First-principles data

formula  space group  system  method  remark  volume [Å^3/atom]  expt.
trigonal Na2Al2SnO6  P-31m  -  DFT-r2SCAN  -  11  -
trigonal Mn2Fe3Al4  P-3m1  -  MACE-MPA-0 (machine-learned potential)  -  12  -
monoclinic Au5Al2  C2/c  -  DFT-r2SCAN  -  17  -
tetragonal YNbRu2  P4/mmm  -  DFT-r2SCAN  -  18  -
rhombohedral InAl6P7  R3m  ε_[11-20] = -2%, uniaxial  SevenNet-l3i5 (machine-learned potential)  -  21  -
hexagonal LiGaC  P63/mmc  -  PET-OMAD-S (machine-learned potential)  -  12  -
orthorhombic In3AlAs3Sb  Pmm2  -  DFT (LDA)  -  28  -
monoclinic V2TaC2  C2/c  -  DFT-HSE06  -  11  -
triclinic (C16H17ONSe)(C16H17O2N)  P1  -  r²SCAN+D4  -  9  -
tetragonal Mg2Pd5P2  P4/mmm  -  DFT-r2SCAN  -  15  -
monoclinic LaMg9Ag3  C2/m  -  DFT-r2SCAN  -  22  -
monoclinic Ba2AcNpO6  P21/c  -  DFT-r2SCAN  -  18  -
tetragonal SrPbN2  I-42d  -  revM06  -  18  -
SrMg3O4  Pm-3m  -  DFT-HSE06  -  12  -
beta-yttrium disilicate  C2/m  -  r²SCAN0  -  13  volume 12.91 Å³/atom (100 K, diffraction)
CoAlSi  Pnma  -  DFT-r2SCAN  -  13  -
Fr2LiScF6  Fm-3m  -  DFT-r2SCAN  -  17  -
trigonal Ta3NbVN5  P3m1  -  DFT-r2SCAN  -  10  -
triclinic Li6Ti2O7  P-1  -  DFT-r2SCAN  -  9  -
triclinic La3Y3O8(NO3)2  P-1  -  DFT-r2SCAN  -  15  -
trigonal Ti6ON  P-31c  -  DFT-r2SCAN  -  14  -
tetragonal cesium hexatantalate  I4/m  -  DFT-r2SCAN  -  21  volume 20.67 Å³/atom (diffraction)
monoclinic C14H18O7  P21  -  r²SCAN+rVV10  -  9  -
rhombohedral Ru3Ni2Si5  R-3m  -  DFT-r2SCAN  -  12  -
monoclinic Mo2S2SeTe  Pm  -  r²SCAN+D3(BJ)  -  21  -
HoMg  Pm-3m  -  DFT-r2SCAN  -  27  volume 26.47 Å³/atom (diffraction)
monoclinic SrCe4S8  C2/m  -  r²SCAN+rVV10  -  31  -
orthorhombic PuRuB4  Cmmm  -  DFT-r2SCAN  not the ground state  10  -
hexagonal Ti4GaSn  P-6m2  -  PET-OMAD-S (machine-learned potential)  -  17  -
orthorhombic Ca2MnAs2  Cmc21  -  DFT-r2SCAN  -  24  -
SrCu2O2  I41/amd  +1% biaxial strain in the (001) plane  rigid-ion Morse (force field)  doubtful: it relaxed to a cell whose proportions differ from the given one's by over 8%  14  -
tetragonal YAg2Zn4  I4/mmm  -  DFT-r2SCAN  -  17  -